Experimental results

Pd20Te7 (keithconnite, trigonal, R-3, hexagonal axes, 81 atoms per cell) by measurement -> unit-cell volume 1294 Å³
CH5N6Cl (P21/c, 52 atoms per cell, 153 K, diffraction) by measurement -> unit-cell volume 546.6 Å³
HgGa2Se4 (I-4, Z = 2, powder XRD) by measurement -> unit-cell volume 352.7 Å³
CaTe (NaCl type, Fm-3m, 8 atoms per cell, 298 K) by measurement -> unit-cell volume 256 Å³
YBa2Cu3O6 (tetragonal 123-T, P4/mmm, 12 atoms per cell, approximate, rounded value) by measurement -> unit-cell volume 179.5 Å³
GdSeF (PbFCl type, P4/nmm, Z = 2) by measurement -> unit-cell volume 109.3 Å³
KNi2Se2 (I4/mmm, 10 atoms per cell, diffraction) by measurement -> unit-cell volume 204.9 Å³
Sr5As3ClO12 (P63/m, Z = 2, 298 K, diffraction) by measurement -> unit-cell volume 655.6 Å³
NiTe2 (P-3m1, Z = 1, single crystal, single-crystal X-ray diffraction) by measurement -> unit-cell volume 67.98 Å³
NdOs4B4 (NdCo4B4 type, P42/n, Z = 2, X-ray diffraction) by measurement -> unit-cell volume 228.3 Å³
Cu2O(SeO3) (form I, P213, Z = 8) by measurement -> unit-cell volume 710.9 Å³
SrAg2Sn2 (I4/mmm, 10 atoms per cell, single crystal, single-crystal X-ray diffraction) by measurement -> unit-cell volume 255.8 Å³
LaNi2AsN (Cmcm, Z = 4, 300 K, powder X-ray diffraction) by measurement -> unit-cell volume 296 Å³
H7C2N6O (P21/c, Z = 4, 173 K, diffraction) by measurement -> unit-cell volume 534.4 Å³
SrAl2Ge2 (trigonal CaAl2Si2-type, P-3m1, 5 atoms per cell, single crystal, 200 K, single-crystal X-ray diffraction) by measurement -> unit-cell volume 114.6 Å³
C6H15O7N3 (P21, Z = 2, 293 K, diffraction) by measurement -> unit-cell volume 547.6 Å³
VPbO3 (P4mm, 5 atoms per cell, 90 K, diffraction) by measurement -> unit-cell volume 67.26 Å³
Na2WO4 (spinel, Fd-3m, Z = 8, 298 K) by measurement -> unit-cell volume 761 Å³
Sr2MgB2O6 (C2/m, 22 atoms per cell, 113 K, diffraction) by measurement -> unit-cell volume 249.8 Å³
AgH5C3SIN (P-1, Z = 4, 293 K, diffraction) by measurement -> unit-cell volume 671.2 Å³
Nb4N3 (γ, I4/mmm, 14 atoms per cell) by measurement -> unit-cell volume 167 Å³
Ba2MgReO6 (Fm-3m, Z = 4, diffraction) by measurement -> unit-cell volume 528.4 Å³
NiAl2O4 (partly inverse spinel, Fd-3m, Z = 8, inversion parameter 0.375) by measurement -> unit-cell volume 520.9 Å³
LaCl3 (hexagonal, P63/m, Z = 2) by measurement -> unit-cell volume 211.3 Å³